Computed values

Task: estimate the r²SCAN result for Ta₅Mn₄Ni [No. 123] (remark: doubtful: two programs disagree under PBEsol).
Answer: c-axis length 15.20 angstrom and average Ni-site bond length (8 nearest neighbors) 2.652 angstrom

Q: What does r²SCAN give for rutile-type IrO₂ (uniaxially strained by +1% along [100])?
A: The c-axis length is 3.160 angstrom, the calculated density is 11.68 g/cc, the mean nearest-neighbor separation is 1.960 angstrom, the smallest first-neighbour distance of iridium is 1.960 angstrom, the maximum first-shell Ir–neighbour separation r_max is 1.994 angstrom and the mean transverse normal strain is -0.429 %.
Measurements on unstrained IrO2 (rutile, P42/mnm) find a = 4.499, c = 3.153 Å (300 K, synchrotron powder XRD). Measurements on unstrained IrO2 (tetragonal, P42/mnm) find a density of 11.66 g/cm³.